Calculated properties

KNaMg2P2 (P4mm)
functional: r2SCAN
mean atomic volume: 23.3 A^3/atom

Ni(O2)F (C2221)
functional: r2SCAN+U
spectral position of the reflectivity minimum: 550 nm
reflectance at the dip: 10 %

ScGaAl2N4 (Pmm2), +3% biaxial strain in the (001) plane
functional: PBEsol
mean atomic volume: 11.8 A^3/atom

ZrRuFePb (F-43m)
functional: r2SCAN
mean atomic volume: 16.5 A^3/atom

ScAuGe (Pnma)
functional: r2SCAN
plasma frequency ω<sub>p</sub>: 1.05 eV
Fermi velocity v<sub>F</sub> (rms): 2.38 ×10⁵ m/s
ρ<sub>0λ</sub> product: 122 ×10⁻¹⁶ Ω m²
ħω_p,min: 0.62 eV
largest principal value of ω<sub>p</sub>: 1.38 eV
ρλ along the most favorable axis: 73.0 ×10⁻¹⁶ Ω m²

EuOsRhSi2 (I-4m2)
functional: r2SCAN
plasma frequency ω<sub>p</sub>: 3.68 eV
Fermi velocity v<sub>F</sub> (rms): 3.75 ×10⁵ m/s
ρ<sub>0λ</sub> product: 15.1 ×10⁻¹⁶ Ω m²
ħω_p,min: 3.32 eV
largest principal value of ω<sub>p</sub>: 4.32 eV
ρλ along the most favorable axis: 11.6 ×10⁻¹⁶ Ω m²

RuSi (C2/m)
functional: r2SCAN
ΔH<sub>f</sub>: -0.56 eV/atom
experiment: RuSi (phase not stated): formation enthalpy -84.098 kJ/mol

Mg<sub>3</sub>Cu<sub>8</sub>Sn (R3m)
functional: r2SCAN
average net Bader charge per Mg atom: 1.58 e
average net Bader charge per Cu atom: -0.57 e
average net Bader charge per Sn atom: -0.18 e

BaAu<sub>5</sub>Zn (I-4m2)
functional: PET-OMat-S (machine-learned potential)
remark: without LO-TO splitting
highest Γ-point phonon frequency: 147 cm^-1

Bi<sub>2</sub>SnTe<sub>4</sub> (R-3m)
functional: HSE06
calculated E<sub>g</sub>: 0.83 eV

ZrMoB<sub>2</sub> (Amm2)
functional: r2SCAN
average volume of zirconium atoms by Bader partitioning: 12.2 Å³
average volume of molybdenum atoms by Bader partitioning: 15.3 Å³
average volume of boron atoms by Bader partitioning: 9.7 Å³

Zr<sub>4</sub>AgSi<sub>4</sub> (C2/m)
functional: r2SCAN
number of electrons in occupied 4d states per Zr atom: 3.2
centre of gravity of the occupied Zr 4d states with respect to the Fermi energy: -2.11 eV
number of electrons in occupied 4d states per Ag atom: 9.6
centre of gravity of the occupied Ag 4d states with respect to the Fermi energy: -5.88 eV
number of electrons in occupied 3p states per Si atom: 3.0
centre of gravity of the occupied Si 3p states with respect to the Fermi energy: -3.57 eV

CSe2 (Pnma)
functional: PET-OMat-S (machine-learned potential)
remark: doubtful: it includes the strain energy of another functional's geometry
ΔH<sub>f</sub>: 0.66 eV/atom

Sr<sub>3</sub>Ga<sub>3</sub>SbSi<sub>2</sub>O<sub>14</sub> (P321)
functional: an estimate of Ce³⁺'s light (PBEsol ΔSCF and a learned potential's force constants)
Ce(III) luminescence Stokes shift (est.): 0.43 eV
estimated FWHM of each of the two Ce³⁺ emission bands at 300 K: 271 meV

TiNb<sub>2</sub>Si<sub>6</sub> (C222)
functional: r2SCAN
ρ × λ (worst axis): 24.4 ×10⁻¹⁶ Ω m²

Nb<sub>2</sub>V<sub>4</sub>Zn<sub>3</sub>C<sub>3</sub> (C2/c)
functional: r2SCAN
PDOS(E<sub>F</sub>) of niobium 4d orbitals per eV per atom of Nb: 0.60
PDOS(E<sub>F</sub>) of vanadium 3d orbitals per eV per atom of V: 0.80
PDOS(E<sub>F</sub>) of zinc 3d orbitals per eV per atom of Zn: 0.014
PDOS(E<sub>F</sub>) of carbon 2p orbitals per eV per atom of C: 0.041